Simulation summary

Within r²SCAN, Al2Ga8In (C2/m) is found to have an indium electric field gradient (Vzz) of 14.7 ×10²¹ V/m², an In quadrupolar asymmetry parameter ηQ of 0.19, an abs(CQ) for In of 275 MHz, a highest-frequency In NQR line of 45.7 MHz, an aluminum electric field gradient (Vzz) of -1.32 ×10²¹ V/m² and an Al quadrupolar asymmetry parameter ηQ of 0.78.
Within r2SCAN+rVV10, Te5Y (Cmcm) is found to have an yttrium electric field gradient (Vzz) of 1.25 ×10²¹ V/m² and an Y quadrupolar asymmetry parameter ηQ of 0.42.
Within r²SCAN, Zr4NbNi5Sn5 (R3m) is found to have a niobium electric field gradient (Vzz) of -1.98 ×10²¹ V/m², a Nb quadrupolar asymmetry parameter ηQ of 0.00, an abs(CQ) for Nb of 15.3 MHz and a highest-frequency Nb NQR line of 2.55 MHz.
CuK4NaO2Se (P4/mmm) was studied in r2SCAN+rVV10, where its potassium electric field gradient (Vzz) equals -5.31 ×10²¹ V/m², its K quadrupolar asymmetry parameter ηQ equals 0.27, its abs(CQ) for K equals 7.74 MHz, its highest-frequency K NQR line equals 3.92 MHz, its sodium electric field gradient (Vzz) equals -3.99 ×10²¹ V/m² and its Na quadrupolar asymmetry parameter ηQ equals 0.00.
Ir2La3NiSn3 (P-62m) was studied in r²SCAN, where its lanthanum electric field gradient (Vzz) equals -9.74 ×10²¹ V/m², its abs(CQ) for La equals 48.5 MHz, its highest-frequency La NQR line equals 10.4 MHz, its nickel electric field gradient (Vzz) equals 3.59 ×10²¹ V/m² and its Ni quadrupolar asymmetry parameter ηQ equals 0.00.
Within r²SCAN, YCu6Ge2 (P4/mmm) is found to have an yttrium electric field gradient (Vzz) of 0.60 ×10²¹ V/m², an Y quadrupolar asymmetry parameter ηQ of 0.00, a germanium electric field gradient (Vzz) of 8.10 ×10²¹ V/m², a Ge quadrupolar asymmetry parameter ηQ of 0.00, an abs(CQ) for Ge of 38.4 MHz and a highest-frequency Ge NQR line of 6.39 MHz.
Within r2SCAN+U, CoKO8S2 (P-1) is found to have a potassium electric field gradient (Vzz) of 1.90 ×10²¹ V/m², a K quadrupolar asymmetry parameter ηQ of 0.08, an abs(CQ) for K of 2.78 MHz, a highest-frequency K NQR line of 1.39 MHz, a cobalt electric field gradient (Vzz) of 18.1 ×10²¹ V/m² and a Co quadrupolar asymmetry parameter ηQ of 0.17.
Cl10K3NRe2 (I4/mmm) was studied in r2SCAN+rVV10, where its rhenium electric field gradient (Vzz) equals -21.2 ×10²¹ V/m², its Re quadrupolar asymmetry parameter ηQ equals 0.00, its abs(CQ) for Re equals 997 MHz, its highest-frequency Re NQR line equals 299 MHz, its nitrogen electric field gradient (Vzz) equals -5.45 ×10²¹ V/m² and its N quadrupolar asymmetry parameter ηQ equals 0.00.
BBaCu2Se4 (I-42m) was studied in r²SCAN, where its barium electric field gradient (Vzz) equals 1.69 ×10²¹ V/m², its Ba quadrupolar asymmetry parameter ηQ equals 0.00, its abs(CQ) for Ba equals 9.65 MHz, its highest-frequency Ba NQR line equals 4.82 MHz, its copper electric field gradient (Vzz) equals 0.68 ×10²¹ V/m² and its Cu quadrupolar asymmetry parameter ηQ equals 0.00.
Within r²SCAN, B2Ba2S6Zn (C2/m) is found to have a barium electric field gradient (Vzz) of -4.07 ×10²¹ V/m², a Ba quadrupolar asymmetry parameter ηQ of 0.66, an abs(CQ) for Ba of 23.2 MHz, a highest-frequency Ba NQR line of 12.4 MHz, a zinc electric field gradient (Vzz) of 11.1 ×10²¹ V/m² and a Zn quadrupolar asymmetry parameter ηQ of 0.10.
Within r²SCAN, B2Co5Mg2Sn (P4/mbm) is found to have a boron electric field gradient (Vzz) of -0.41 ×10²¹ V/m², a B quadrupolar asymmetry parameter ηQ of 0.91, an abs(CQ) for B of 0.402 MHz and a highest-frequency B NQR line of 0.227 MHz.
CaIrPtGa2 (P4/nmm) was studied in r²SCAN, where its calcium electric field gradient (Vzz) equals 1.81 ×10²¹ V/m², its Ca quadrupolar asymmetry parameter ηQ equals 0.00, its abs(CQ) for Ca equals 1.79 MHz and its highest-frequency Ca NQR line equals 0.383 MHz.
Within r²SCAN, ordered Hf0.5Zr0.5 (C2/m) is found to have a hafnium electric field gradient (Vzz) of 9.23 ×10²¹ V/m², a Hf quadrupolar asymmetry parameter ηQ of 0.06, an abs(CQ) for Hf of 752 MHz, a highest-frequency Hf NQR line of 161 MHz, a zirconium electric field gradient (Vzz) of 4.83 ×10²¹ V/m² and a Zr quadrupolar asymmetry parameter ηQ of 0.05.
Sc2SnC (R-3m) was studied in r²SCAN, where its scandium electric field gradient (Vzz) equals 1.14 ×10²¹ V/m², its Sc quadrupolar asymmetry parameter ηQ equals 0.00, its abs(CQ) for Sc equals 6.08 MHz, its highest-frequency Sc NQR line equals 1.30 MHz, its tin electric field gradient (Vzz) equals -37.3 ×10²¹ V/m² and its Sn quadrupolar asymmetry parameter ηQ equals 0.00.
Within r²SCAN, AlIO6Sr (P-31c) is found to have a strontium electric field gradient (Vzz) of -6.32 ×10²¹ V/m², a Sr quadrupolar asymmetry parameter ηQ of 0.00, an abs(CQ) for Sr of 46.6 MHz, a highest-frequency Sr NQR line of 7.77 MHz, an aluminum electric field gradient (Vzz) of 0.45 ×10²¹ V/m² and an Al quadrupolar asymmetry parameter ηQ of 0.00.
Within r²SCAN, PtRhSn2 (P-3m1) is found to have a rhodium electric field gradient (Vzz) of -9.01 ×10²¹ V/m², a Rh quadrupolar asymmetry parameter ηQ of 0.00, a tin electric field gradient (Vzz) of 7.65 ×10²¹ V/m² and a Sn quadrupolar asymmetry parameter ηQ of 0.00.
Within r²SCAN, In2LaY (P4/mmm) is found to have a lanthanum electric field gradient (Vzz) of -0.43 ×10²¹ V/m², a La quadrupolar asymmetry parameter ηQ of 0.00, an abs(CQ) for La of 2.16 MHz, a highest-frequency La NQR line of 0.464 MHz, an yttrium electric field gradient (Vzz) of 0.70 ×10²¹ V/m² and an Y quadrupolar asymmetry parameter ηQ of 0.00.
Sc2Ni17C3 (R-3m) was studied in r²SCAN, where its scandium electric field gradient (Vzz) equals 2.74 ×10²¹ V/m², its Sc quadrupolar asymmetry parameter ηQ equals 0.00, its abs(CQ) for Sc equals 14.6 MHz, its highest-frequency Sc NQR line equals 3.12 MHz, its carbon electric field gradient (Vzz) equals 2.05 ×10²¹ V/m² and its C quadrupolar asymmetry parameter ηQ equals 0.10.
Within r²SCAN, β-GaLiO2 is found to have a lithium electric field gradient (Vzz) of -0.043 ×10²¹ V/m², a Li quadrupolar asymmetry parameter ηQ of 0.50, an abs(CQ) for Li of 0.042 MHz, a highest-frequency Li NQR line of 0.022 MHz, a gallium electric field gradient (Vzz) of -1.26 ×10²¹ V/m² and a Ga quadrupolar asymmetry parameter ηQ of 0.29. As measured, it has a field gradient asymmetry of 0.37 (for Ga, by solid-state NMR, on a powder).
Nd3AlC (Pm-3m) was studied in r²SCAN, where its aluminum electric field gradient (Vzz) equals 0.00 ×10²¹ V/m² and its carbon electric field gradient (Vzz) equals 0.00 ×10²¹ V/m².
SrPt6Au6 (Immm) was studied in r²SCAN, where its strontium electric field gradient (Vzz) equals -0.59 ×10²¹ V/m², its Sr quadrupolar asymmetry parameter ηQ equals 0.20, its abs(CQ) for Sr equals 4.34 MHz and its highest-frequency Sr NQR line equals 0.721 MHz.
NiSi4Ti4 (Pnma) was studied in r²SCAN, where its nickel electric field gradient (Vzz) equals -2.53 ×10²¹ V/m², its Ni quadrupolar asymmetry parameter ηQ equals 0.38, its abs(CQ) for Ni equals 9.91 MHz and its highest-frequency Ni NQR line equals 5.07 MHz.
Within r2SCAN+U, CrIn2O8Pu (Cmmm) is found to have an indium electric field gradient (Vzz) of 5.12 ×10²¹ V/m², an In quadrupolar asymmetry parameter ηQ of 0.61, an abs(CQ) for In of 95.6 MHz, a highest-frequency In NQR line of 15.4 MHz, a chromium electric field gradient (Vzz) of 9.00 ×10²¹ V/m² and a Cr quadrupolar asymmetry parameter ηQ of 0.24.
Within r2SCAN+U+rVV10, Br6CsMoTl (P-31c) is found to have a cesium electric field gradient (Vzz) of -4.87 ×10²¹ V/m², a Cs quadrupolar asymmetry parameter ηQ of 0.00, an abs(CQ) for Cs of 0.404 MHz, a highest-frequency Cs NQR line of 0.087 MHz, a thallium electric field gradient (Vzz) of 6.39 ×10²¹ V/m² and a Tl quadrupolar asymmetry parameter ηQ of 0.00.